{"compound": "K2BePo2", "space_group": "Ibam", "method": "r2SCAN+rVV10", "absolute value of eQV_zz/h at the beryllium nucleus [MHz]": 0.033, "highest pure quadrupole resonance frequency of beryllium [MHz]": 0.018, "V_zz at the Po nucleus [×10²¹ V/m²]": -39.9, "electric field gradient asymmetry η at the polonium nucleus": 0.13}
{"compound": "Li2Ag2MgF6 (lithium silver magnesium fluoride)", "space_group": "C2/m", "method": "r²SCAN", "ΔH_f [eV atom⁻¹]": -2.58}
{"compound": "Y2ZnIn3 intermetallic", "space_group": "Pmm2", "method": "r²SCAN", "CIE L*": 79, "redness (a*)": -2, "CIELAB b*": 1, "C*_ab": 3}
{"compound": "Heusler Co2NbAl", "space_group": "Fm-3m", "method": "r²SCAN", "mean energy for a set of vacant lattice sites [eV]": 2.08}
{"compound": "RhSiTe", "space_group": "P21/c", "method": "r2SCAN + SOC", "remark": "The undoped crystal's own electrons and holes change the coefficient by 10 μV/K or more up to 10¹⁸ per cm³ at 600 K and up to 10¹⁹ at 900 K, and the second set's often at heavier doping and lower temperature too. Those values hang on the gap, and on giving electrons and holes the same relaxation time. r2SCAN usually makes a gap too narrow. HSE06 gives these bands a gap of 0.95 eV", "σ_3/τ (undoped, 300 K) [×10¹⁸ per Ω m s]": 7.8e-06, "σ_3/τ (undoped, 600 K) [×10¹⁸ per Ω m s]": 0.012, "σ_3/τ (undoped, 900 K) [×10¹⁸ per Ω m s]": 0.22}
{"compound": "Pd5ZnSe (palladium zinc selenide)", "space_group": "P4/mmm", "method": "r²SCAN", "intraband plasma frequency [eV]": 2.97, "√⟨v_F²⟩ [×10⁵ m/s]": 4.60, "electrical resistivity times electron MFP [×10⁻¹⁶ Ω m²]": 29.2, "minimum unscreened plasma frequency [eV]": 2.59, "Drude plasma energy (maximum over directions) [eV]": 3.61, "best-axis ρλ [×10⁻¹⁶ Ω m²]": 22.0}
{"compound": "AuSb2 (gold antimonide)", "space_group": "Cmcm", "method": "r2SCAN+rVV10", "atomic volume [Å³ per atom]": 24.6, "observed": "AuSb2 (Fm-3m): volume = 24.57 Å³/atom (diffraction)"}
{"compound": "CaMn3Pt2 intermetallic", "space_group": "P6/mmm", "method": "r²SCAN", "atomic volume [Å³ per atom]": 18.7}
{"compound": "LaBiO3", "space_group": "C2/c", "method": "r²SCAN", "G-modulus [GPa]": 20.7, "Young's modulus [GPa]": 54.5, "Poisson's ratio ν": 0.32, "D_calc [g/cm3]": 6.83, "bulk modulus (K) [GPa]": 45.3, "universal anisotropy index A^U": 1.9}
{"compound": "LuBiO4 (lutetium bismuth oxide)", "space_group": "P4/nbm", "system": "interstitial nickel atom (Ni_i)", "method": "the study of a defect (r2SCAN, against HSE06's band edges, with one trapped carrier's self-interaction removed)", "formation energy of the defect with the Fermi level at mid-gap, under growth conditions that favour it [eV]": -0.57, "interstitial E_f at E_F = E_g/2 (elemental chemical potential) [eV]": -3.14}
{"compound": "Ir3Rh intermetallic", "space_group": "I4/mmm", "method": "rMS-RPBEl", "near-Fermi-level density of states (DOS, window half-width ≈ 0.2 eV) [states/eV per atom]": 0.953, "average Fermi velocity [10⁵ m/s]": 5.729}
{"compound": "Bi2 Br1 O4 Y1", "space_group": "P4/mmm", "method": "r2SCAN + SOC", "undoped conductivity σ along lattice vector a divided by scattering time τ at 900 K [×10¹⁸ per Ω m s]": 0.00046, "c-axis electrical conductivity per relaxation time σ/τ of the undoped material at 900 K [×10¹⁸ per Ω m s]": 0.00028}
{"compound": "Cl6 I2 Na3 Pa1", "space_group": "C2/m", "method": "r2SCAN+rVV10", "ΔE(VB1–VB2) [eV]": 0.00}
{"compound": "MgCrO4", "space_group": "C2/m", "system": "at 300 K", "method": "r²SCAN", "third- to second-order force ratio F_3/F_2 in percent at classical thermal displacements": 14, "percent 4-phonon contribution to τ⁻¹ of heat-carrying phonons": 38, "off-diagonal contribution to lattice thermal conductivity in percent": 39}
{"compound": "LiMg4Ru2H13 (lithium magnesium ruthenium hydride)", "space_group": "P63/mmc", "system": "(0001)-oriented surface, terminated by MgH3 over Ru, from the bulk band edges", "method": "r²SCAN", "surface ionisation energy [eV]": 5.64}
{"compound": "NiGa2O4", "space_group": "Imma", "system": "at 600 K", "method": "r2SCAN+U", "third- to second-order force ratio F_3/F_2 in percent at classical thermal displacements": 22, "percent 4-phonon contribution to τ⁻¹ of heat-carrying phonons": 7, "off-diagonal contribution to lattice thermal conductivity in percent": 4}
{"compound": "S1 Se1 Sn1", "space_group": "P3m1", "method": "rVV10", "frequency of the lowest Γ-point optical mode (negative values denote imaginary frequencies) [cm⁻¹]": 21.18}
{"compound": "V3MoMn4", "space_group": "Pmmm", "method": "r²SCAN", "CIE L*": 75, "redness (a*)": 1, "CIELAB b*": -3, "C*_ab": 3}
{"compound": "RbCaF3 (rubidium calcium fluoride)", "space_group": "Pm-3m", "method": "r2SCANh", "C33 [GPa]": 123, "C44 [GPa]": 21.0, "C66 [GPa]": 21.0}
{"compound": "Rb4La3AcTe8 (rubidium lanthanum actinium telluride)", "space_group": "R-3m", "method": "r2SCAN+rVV10", "mean net atomic charge of Rb from Bader analysis [e]": 0.78, "mean net atomic charge of La from Bader analysis [e]": 1.77, "mean net atomic charge of Ac from Bader analysis [e]": 1.91, "mean net atomic charge of Te from Bader analysis [e]": -1.30}
{"compound": "I2 P1 Y2", "space_group": "P-3m1", "method": "r2SCAN+rVV10", "reflectance at 450 nm [%]": 34, "reflectance at 550 nm [%]": 23, "reflectance at 633 nm [%]": 15, "reflectance at 650 nm [%]": 14}
{"compound": "Mo3Ga(100)/Sb2S3(100) stack", "method": "r2SCAN+rVV10 with HSE06 band edges", "remark": "this method failed a lab check: a barrier's change between two metals on one substrate", "n-type SBH [eV]": 0.89, "p-type SBH [eV]": 0.90}
{"compound": "Mo3Fe2 intermetallic", "space_group": "P4/mmm", "method": "LDA", "near-Fermi-level density of states (DOS, window half-width ≈ 0.2 eV) [states/eV per atom]": 1.123, "spin polarization near the Fermi level [%]": 29.47, "max. atomic spin moment m_s [μB]": 1.629}
{"compound": "V5Ge (vanadium germanide)", "space_group": "Cmmm", "method": "r²SCAN", "remark": "metallic, and in good metals electrons carry most of the heat", "carrier thermal conductivity at 300 K according to the Wiedemann–Franz law [W/m-K]": 15, "bulk/shear modulus ratio": 2.55, "longitudinal wave speed c_L [km s⁻¹]": 6.48, "speed of sound (transverse waves) [km s⁻¹]": 3.29, "average sound speed v_avg [km s⁻¹]": 3.69, "T_D [K]": 462, "amorphous limit of the lattice thermal conductivity [W/m-K]": 1.3}